{"compound": "WTeSe", "space_group": "P-6m2", "system": "T = 600 K", "method": "r2SCAN+rVV10", "lattice thermal conductivity (kL) [W/(m·K)]": 11, "κ_lat without phonon-isotope scattering [W/(m·K)]": 11, "polycrystalline lattice thermal conductivity (100 nm grain size) [W/(m·K)]": 7.0, "lattice thermal diffusivity [mm²/s]": 6.3, "CV [MJ/(m³ K)]": 1.77, "anharmonic phonon linewidth as a percentage of phonon frequency (weighted by heat capacity)": 0.64}
{"compound": "YAl2N3", "space_group": "Cmc21", "system": "T = 300 K", "method": "DFT-r2SCAN", "κph ∥ a [W/(m·K)]": 16, "lattice thermal conductivity along the b axis [W/(m·K)]": 19, "c-axis phonon thermal conductivity kph [W/(m·K)]": 22}
{"compound": "perovskite SrIrO3", "space_group": "Pnma", "system": "at 300 K", "method": "DFT-r2SCAN", "lattice thermal conductivity (kL) [W/(m·K)]": 3.8, "κ_lat without phonon-isotope scattering [W/(m·K)]": 3.8, "polycrystalline lattice thermal conductivity (100 nm grain size) [W/(m·K)]": 3.0, "lattice thermal diffusivity [mm²/s]": 1.4, "CV [MJ/(m³ K)]": 2.77, "anharmonic phonon linewidth as a percentage of phonon frequency (weighted by heat capacity)": 4.0}
{"compound": "AlSb", "system": "T = 300 K", "method": "r2SCAN+rVV10", "lattice thermal conductivity (kL) [W/(m·K)]": 56, "κ_lat without phonon-isotope scattering [W/(m·K)]": 59, "polycrystalline lattice thermal conductivity (100 nm grain size) [W/(m·K)]": 17, "lattice thermal diffusivity [mm²/s]": 44, "CV [MJ/(m³ K)]": 1.29, "anharmonic phonon linewidth as a percentage of phonon frequency (weighted by heat capacity)": 0.18, "experiment": "thermal conductivity 57 W/(m K) (300 K, handbook value)"}
{"compound": "AgAlCr4Se8", "space_group": "F-43m", "system": "T = 300 K", "method": "DFT-r2SCAN", "lattice thermal conductivity (kL) [W/(m·K)]": 5.5, "κ_lat without phonon-isotope scattering [W/(m·K)]": 5.6, "polycrystalline lattice thermal conductivity (100 nm grain size) [W/(m·K)]": 2.4, "lattice thermal diffusivity [mm²/s]": 3.1, "CV [MJ/(m³ K)]": 1.79, "anharmonic phonon linewidth as a percentage of phonon frequency (weighted by heat capacity)": 1.0}
{"compound": "Ca3Fe2N4", "space_group": "Imm2", "system": "T = 600 K", "method": "DFT-r2SCAN", "lattice thermal conductivity (kL) [W/(m·K)]": 1.9, "κ_lat without phonon-isotope scattering [W/(m·K)]": 1.9, "polycrystalline lattice thermal conductivity (100 nm grain size) [W/(m·K)]": 1.6, "lattice thermal diffusivity [mm²/s]": 0.79, "CV [MJ/(m³ K)]": 2.37, "anharmonic phonon linewidth as a percentage of phonon frequency (weighted by heat capacity)": 6.0}
{"compound": "BaMnO2Br", "space_group": "Cmcm", "system": "at 300 K", "method": "r2SCAN+U", "lattice thermal conductivity (kL) [W/(m·K)]": 4.9, "κ_lat without phonon-isotope scattering [W/(m·K)]": 5.0, "polycrystalline lattice thermal conductivity (100 nm grain size) [W/(m·K)]": 4.1, "lattice thermal diffusivity [mm²/s]": 3.1, "CV [MJ/(m³ K)]": 1.58, "anharmonic phonon linewidth as a percentage of phonon frequency (weighted by heat capacity)": 1.7}
{"compound": "CrP2S6", "space_group": "R3", "system": "T = 300 K", "method": "r2SCAN+rVV10", "remark": "metallic, and in good metals electrons carry most of the heat; the lattice part leaves out scattering by electrons, so may be too high", "lattice thermal conductivity (kL) [W/(m·K)]": 8.2, "κ_lat without phonon-isotope scattering [W/(m·K)]": 8.3, "polycrystalline lattice thermal conductivity (100 nm grain size) [W/(m·K)]": 4.8, "lattice thermal diffusivity [mm²/s]": 4.8, "CV [MJ/(m³ K)]": 1.70, "anharmonic phonon linewidth as a percentage of phonon frequency (weighted by heat capacity)": 0.83}
{"compound": "Ba2Ni3O8", "space_group": "C2/m", "system": "T = 300 K", "method": "r2SCAN+U", "lattice thermal conductivity (kL) [W/(m·K)]": 9.0, "κ_lat without phonon-isotope scattering [W/(m·K)]": 9.2, "polycrystalline lattice thermal conductivity (100 nm grain size) [W/(m·K)]": 5.8, "lattice thermal diffusivity [mm²/s]": 3.8, "CV [MJ/(m³ K)]": 2.38, "anharmonic phonon linewidth as a percentage of phonon frequency (weighted by heat capacity)": 0.93}
{"compound": "Cu2O3", "space_group": "Fdd2", "system": "T = 600 K", "method": "DFT-r2SCAN", "κph ∥ a [W/(m·K)]": 16, "lattice thermal conductivity along the b axis [W/(m·K)]": 13, "c-axis phonon thermal conductivity kph [W/(m·K)]": 6.9}
{"compound": "magnesiotaaffeite-2N'2S (Mg3BeAl8O16)", "system": "T = 300 K", "method": "DFT-r2SCAN", "κph ∥ a [W/(m·K)]": 23, "lattice thermal conductivity along the b axis [W/(m·K)]": 23, "c-axis phonon thermal conductivity kph [W/(m·K)]": 23}
{"compound": "Hf3O3N2", "space_group": "Cm", "system": "T = 600 K", "method": "DFT-r2SCAN", "lattice thermal conductivity (kL) [W/(m·K)]": 6.8, "κ_lat without phonon-isotope scattering [W/(m·K)]": 6.8, "polycrystalline lattice thermal conductivity (100 nm grain size) [W/(m·K)]": 4.3, "lattice thermal diffusivity [mm²/s]": 2.5, "CV [MJ/(m³ K)]": 2.74, "anharmonic phonon linewidth as a percentage of phonon frequency (weighted by heat capacity)": 3.4}
{"compound": "3R-CuRhO2", "system": "T = 300 K", "method": "DFT-r2SCAN", "κph ∥ a [W/(m·K)]": 81, "lattice thermal conductivity along the b axis [W/(m·K)]": 81, "c-axis phonon thermal conductivity kph [W/(m·K)]": 82}
{"compound": "KBaMnO4", "space_group": "Pnma", "system": "T = 300 K", "method": "r2SCAN+U", "κph ∥ a [W/(m·K)]": 0.77, "lattice thermal conductivity along the b axis [W/(m·K)]": 0.74, "c-axis phonon thermal conductivity kph [W/(m·K)]": 0.72}
{"compound": "Ba6Te5Se", "space_group": "C2/m", "system": "at 300 K", "method": "r2SCAN+rVV10", "lattice thermal conductivity (kL) [W/(m·K)]": 4.8, "κ_lat without phonon-isotope scattering [W/(m·K)]": 4.8, "polycrystalline lattice thermal conductivity (100 nm grain size) [W/(m·K)]": 3.3, "lattice thermal diffusivity [mm²/s]": 4.9, "CV [MJ/(m³ K)]": 0.97, "anharmonic phonon linewidth as a percentage of phonon frequency (weighted by heat capacity)": 0.98}
{"compound": "HgCd2Te3", "space_group": "Cmc21", "system": "T = 300 K", "method": "r2SCAN+rVV10", "κph ∥ a [W/(m·K)]": 0.77, "lattice thermal conductivity along the b axis [W/(m·K)]": 0.76, "c-axis phonon thermal conductivity kph [W/(m·K)]": 0.93}
{"compound": "Ca2GeB2O7", "space_group": "P-421m", "system": "T = 600 K", "method": "DFT-r2SCAN", "κph ∥ a [W/(m·K)]": 4.0, "lattice thermal conductivity along the b axis [W/(m·K)]": 4.0, "c-axis phonon thermal conductivity kph [W/(m·K)]": 3.1}
{"compound": "WC-type ZrTe", "system": "T = 300 K", "method": "DFT-r2SCAN", "remark": "metallic, and in good metals electrons carry most of the heat; the lattice part leaves out scattering by electrons, so may be too high", "κph ∥ a [W/(m·K)]": 19, "lattice thermal conductivity along the b axis [W/(m·K)]": 19, "c-axis phonon thermal conductivity kph [W/(m·K)]": 37}
{"compound": "Sn(NH2)2F2", "space_group": "C2/m", "system": "T = 300 K", "method": "r2SCAN+rVV10", "κph ∥ a [W/(m·K)]": 4.6, "c-axis phonon thermal conductivity kph [W/(m·K)]": 3.0}
{"compound": "Cu2ZnSnS4", "space_group": "P-42c", "system": "T = 300 K", "method": "DFT-r2SCAN", "κph ∥ a [W/(m·K)]": 9.2, "lattice thermal conductivity along the b axis [W/(m·K)]": 9.2, "c-axis phonon thermal conductivity kph [W/(m·K)]": 9.5, "experiment": "Cu2ZnSnS4 (I-4): thermal conductivity 4.72 W/(m K) (300 K)"}
{"compound": "MgZnSi2As4", "space_group": "I-4", "system": "T = 600 K", "method": "DFT-r2SCAN", "lattice thermal conductivity (kL) [W/(m·K)]": 7.3, "κ_lat without phonon-isotope scattering [W/(m·K)]": 7.4, "polycrystalline lattice thermal conductivity (100 nm grain size) [W/(m·K)]": 3.8, "lattice thermal diffusivity [mm²/s]": 4.1, "CV [MJ/(m³ K)]": 1.79, "anharmonic phonon linewidth as a percentage of phonon frequency (weighted by heat capacity)": 1.6}
{"compound": "MnGeTeO6", "space_group": "P312", "system": "T = 600 K", "method": "r2SCAN+U", "lattice thermal conductivity (kL) [W/(m·K)]": 5.1, "κ_lat without phonon-isotope scattering [W/(m·K)]": 5.1, "polycrystalline lattice thermal conductivity (100 nm grain size) [W/(m·K)]": 4.0, "lattice thermal diffusivity [mm²/s]": 1.5, "CV [MJ/(m³ K)]": 3.32, "anharmonic phonon linewidth as a percentage of phonon frequency (weighted by heat capacity)": 2.7}
{"compound": "Sr3As2", "space_group": "Pnma", "system": "T = 600 K", "method": "r2SCAN+rVV10", "κph ∥ a [W/(m·K)]": 0.82, "lattice thermal conductivity along the b axis [W/(m·K)]": 1.1, "c-axis phonon thermal conductivity kph [W/(m·K)]": 0.67}
{"compound": "MgCrF6", "space_group": "R-3", "system": "T = 300 K", "method": "r2SCAN+U", "lattice thermal conductivity (kL) [W/(m·K)]": 6.5, "κ_lat without phonon-isotope scattering [W/(m·K)]": 6.5, "polycrystalline lattice thermal conductivity (100 nm grain size) [W/(m·K)]": 5.2, "lattice thermal diffusivity [mm²/s]": 2.3, "CV [MJ/(m³ K)]": 2.77, "anharmonic phonon linewidth as a percentage of phonon frequency (weighted by heat capacity)": 2.5}
{"compound": "Zr3Ni4Sb2As2", "space_group": "I-42m", "system": "T = 600 K", "method": "DFT-r2SCAN", "lattice thermal conductivity (kL) [W/(m·K)]": 3.4, "κ_lat without phonon-isotope scattering [W/(m·K)]": 3.5, "polycrystalline lattice thermal conductivity (100 nm grain size) [W/(m·K)]": 2.6, "lattice thermal diffusivity [mm²/s]": 1.6, "CV [MJ/(m³ K)]": 2.17, "anharmonic phonon linewidth as a percentage of phonon frequency (weighted by heat capacity)": 1.5}
{"compound": "Sr3P2S8", "space_group": "R-3c", "system": "at 300 K", "method": "r2SCAN+rVV10", "κph ∥ a [W/(m·K)]": 0.62, "lattice thermal conductivity along the b axis [W/(m·K)]": 0.62, "c-axis phonon thermal conductivity kph [W/(m·K)]": 0.97}
{"compound": "Mg2Ge3O8", "space_group": "C2/m", "system": "T = 600 K", "method": "DFT-r2SCAN", "κph ∥ a [W/(m·K)]": 6.6, "lattice thermal conductivity along the b axis [W/(m·K)]": 8.7, "c-axis phonon thermal conductivity kph [W/(m·K)]": 11}